Computed values

r2SCAN meta-GGA predicts that Fe2 P2 Y1 (I4/mmm, No. 139) (on the lattice of YRu2P2) has a lowest ω_opt(Γ) (< 0 if imaginary) of 113.2 cm^-1.
DFT (PBEsol) predicts that Ir1 Nb1 Pb1 (F-43m, No. 216) has a lowest ω_opt(Γ) (< 0 if imaginary) of 157.7 cm^-1.
r2SCAN meta-GGA predicts that F6 Ir1 Lu1 (R-3, No. 148) has a lowest ω_opt(Γ) (< 0 if imaginary) of 117.7 cm^-1.
WC gives Ag3 Pt1 (Pm-3m, No. 221) (+1% uniaxial strain along [001]) a lowest ω_opt(Γ) (< 0 if imaginary) of 113.7 cm^-1.
DFT (PBEsol) predicts that Zr2TiAu (P4/mmm) (+0.8% biaxial strain in the (100) plane) has a lowest ω_opt(Γ) (< 0 if imaginary) of 89.17 cm^-1.
r2SCAN+rVV10 predicts that Pt3 S8 Zr1 (P-3m1, No. 164) has a lowest ω_opt(Γ) (< 0 if imaginary) of 23.53 cm^-1.
rVV10 predicts that Ca1 Ge1 I4 (C2/m, No. 12) has a lowest ω_opt(Γ) (< 0 if imaginary) of 39.02 cm^-1.
PET-OMAD-S (machine-learned potential) gives Sn3Ge2C (I-4m2) (+2% uniaxial strain along [001]) a lowest ω_opt(Γ) (< 0 if imaginary) of 43.36 cm^-1.
EAM (force field) predicts that Ag1 Cu4 Pt4 Ti1 (Pmmm, No. 47) (remark: doubtful: it relaxed to a cell whose proportions differ from the given one's by over 8%) has a lowest ω_opt(Γ) (< 0 if imaginary) of 34.95 cm^-1.
SevenNet-0 (machine-learned potential) gives Bi2 La1 Mg1 Ni2 (P-3m1, No. 164) (remark: doubtful: it relaxed to a cell whose proportions differ from the given one's by over 8%) a lowest ω_opt(Γ) (< 0 if imaginary) of 58.84 cm^-1.
PET-OMat-S (machine-learned potential) gives chalcopyrite AgAlSe2 a lowest ω_opt(Γ) (< 0 if imaginary) of 27.23 cm^-1.
N12 gives γ-TeO2 (P212121) a lowest ω_opt(Γ) (< 0 if imaginary) of 57.92 cm^-1, an average ε∞ of 4.714 and a polarization-averaged long-wavelength refractive index of 2.171. Experimentally, TeO2 (alpha, tetragonal paratellurite, P41212) has an electronic permittivity of 5.38 (single crystal, along c, 300 K, FT-IR reflectance). Experimentally, TeO2 (phase not stated) has a refractive index of 2.35 (visible).
HSE06 hybrid DFT gives Cu1 Hg2 S4 Sb1 (I-42m, No. 121) a lowest ω_opt(Γ) (< 0 if imaginary) of 25.64 cm^-1.
SG4 gives In1 Po2 Sc1 (P-3m1, No. 164) a lowest ω_opt(Γ) (< 0 if imaginary) of 55.76 cm^-1.
r2SCAN meta-GGA gives Cd1 Mg1 Se2 (Pmc21, No. 26) a lowest ω_opt(Γ) (< 0 if imaginary) of 36.44 cm^-1, an average lattice thermal conductivity at room temperature of 6.353 W m-1 K-1 and a direction-averaged lattice contribution to the thermal conductivity at room temperature with every element isotopically pure of 6.569 W m-1 K-1.
DFT-LDA gives Ba2 O3 Zn1 (Immm, No. 71) a lowest ω_opt(Γ) (< 0 if imaginary) of -73.36 cm^-1.
DFT (PBEsol) predicts that Ba1 Fe1 Ru1 Se6 (P312, No. 149) has a lowest ω_opt(Γ) (< 0 if imaginary) of -36.69 cm^-1.
DFT (PBEsol) predicts that Ga1 Mn1 Pd2 (Fm-3m, No. 225) has a lowest ω_opt(Γ) (< 0 if imaginary) of 126.0 cm^-1.
PET-OMat-S (machine-learned potential) gives Ni2Ga2Sn (P-3m1) a lowest ω_opt(Γ) (< 0 if imaginary) of 76.90 cm^-1.
r2SCAN meta-GGA gives Ag1 Al4 Mg1 (C2/m, No. 12) (+0.8% biaxial strain in the (001) plane) a lowest ω_opt(Γ) (< 0 if imaginary) of 82.78 cm^-1.
DFT (PBEsol) predicts that Au1 Pd3 (I4/mmm, No. 139) (-1.5% biaxial strain in the (100) plane) has a lowest ω_opt(Γ) (< 0 if imaginary) of 133.5 cm^-1.
r2SCAN meta-GGA predicts that Bi1 Hg1 K1 Sr1 (F-43m, No. 216) has a lowest ω_opt(Γ) (< 0 if imaginary) of 40.52 cm^-1.
MACE-MPA-0 (machine-learned potential) gives Al3 Co4 Sn1 (P4/mmm, No. 123) a lowest ω_opt(Γ) (< 0 if imaginary) of 95.37 cm^-1.
PET-OMat-S (machine-learned potential) predicts that N2 Ti1 Zn1 (P3m1, No. 156) has a lowest ω_opt(Γ) (< 0 if imaginary) of -86.99 cm^-1.